Calculated properties

Task: estimate the PBEsol result for B2 ScCd (space group Pm-3m).
Answer: electronic DOS in a window of about ±0.4 eV centered on the Fermi energy 0.973 states/eV per atom, Hill-averaged shear modulus GH 36.28 GPa, E_VRH 93.98 GPa, elastic constant C11 97.01 GPa, elastic constant C12 66.28 GPa and elastic constant C44 63.67 GPa

Q: What does HSE06 give for ordered CsGe0.5Si0.5 (space group C2/c)?
A: The theoretical direct gap Eg^dir is 1.96 eV.

Q: What does r2SCAN give for HfZrTiN3 (space group I4mm)?
A: The a is 3.159 angstrom, the c is 13.46 angstrom, the density is 8.891 g/cm3 and the ⟨dNN⟩ is 2.186 angstrom.

Task: estimate the r2SCAN result for LaCoGe2 (space group Cmcm).
Answer: theoretical band gap 0.00 eV

Task: estimate the PBEsol+DMFT at 600 K with a fixed double counting, paramagnetic result for CoNi3Si2 (space group P-3m1) (double counting: fixed, kelvin: 600).
Answer: DMFT spectral gap in the paramagnetic state 0.0 eV, mass enhancement m*/m from DFT+DMFT 1.4, Sommerfeld parameter γ per f.u. in dynamical mean-field theory (DMFT) 9.3 mJ/(mol K²), largest dynamically screened local magnetic moment along a single axis in the paramagnetic phase (DMFT) 0.2 μB and largest DMFT instantaneous local moment m_inst along the spin quantisation axis 1.40 μB

Q: What does PBEsol give for SrMgSi (space group P-6m2)?
A: The E_form is -0.26 eV/atom.

Task: estimate the PBE result for MgZrCu2 (space group Fm-3m).
Answer: bulk modulus B0 101 GPa

Q: What does r2SCAN give for GdWO4Cl (space group C2/m)?
A: The density is 5.83 g/cm3, the E_hull (compound itself excluded from the hull) is -17 meV atom⁻¹ and the atomization energy per atom is 6.33 eV/atom.

Q: What does PBEsol give for MgGeN2 (space group R3m)?
A: The elastic constant C33 is 300.9 GPa, the elastic constant C44 is 52.17 GPa, the Poisson's ratio (Voigt–Reuss–Hill average) is 0.284, the longitudinal sound speed in the polycrystalline material is 7.313 km s⁻¹, the transverse elastic wave velocity in the polycrystal is 4.018 km s⁻¹ and the Debye temperature from elastic constants is 583.0 K.

Task: estimate the PBEsol result for zinc blende AlAs (space group F-43m) (uniaxial strain ε = -1.2% along [110]).
Answer: frequency of the lowest Γ-point optical mode (negative values denote imaginary frequencies) 355.0 1/cm, orientation-averaged phonon thermal conductivity at 300 K 71.81 W/m-K and isotropic average of the lattice thermal conductivity tensor at 300 K in the absence of isotopic disorder 71.81 W/m-K
As measured, unstrained AlAs (F-43m) has a thermal conductivity of 98 W/(m K) (300 K).

Q: What does PBEsol give for W2CSi (space group P-6m2)?
A: The frequency of the lowest Γ-point optical mode (negative values denote imaginary frequencies) is 145.2 1/cm, the phonon-limited basal-plane resistivity at 300 K is 25.38 micro-ohm cm, the c-axis ρe-ph at 300 K is 11.66 micro-ohm cm, the λep is 0.310 and the electronic mean free path ℓ at 300 K is 8.770 nm.

Task: estimate the r2SCAN result for Prussian blue analogue CsMnCr(CN)6.
Answer: density 2.09 g/cm3, E_hull (compound itself excluded from the hull) 239 meV atom⁻¹ and atomization energy per atom 5.51 eV/atom